Task: estimate the r²SCAN+rVV10 result for HIIn₂Se₃ (space group Cm).
Answer: volume 29.1 Å3/atom

Q: What does r²SCAN+rVV10 give for ClKO₄Si₂ (space group C2/m)?
A: The volume is 20.0 Å3/atom.

Task: estimate the r2SCAN result for B₂Ir₃Mg (space group I4̄m2).
Answer: volume 12.2 Å3/atom

Q: What does PBE give for Hf2Pd2In (space group P42/mnm)?
A: The volume is 19.3 Å3/atom.

Q: What does PBE give for zinc-blende CdTe (space group F-43m)?
A: The volume is 36.4 Å3/atom.
In the lab, it shows a volume of 34.01 Å³/atom (diffraction).

Q: What does r²SCAN+D4 give for zirconium(III) chloride (space group C2/m)?
A: The volume is 26.1 Å3/atom.

Task: estimate the r2SCAN result for Mg₅Pd (space group P4/mmm).
Answer: volume 20.1 Å3/atom

Q: What does PBEsol give for HgH2 (space group P42/mnm)?
A: The volume is 14.6 Å3/atom.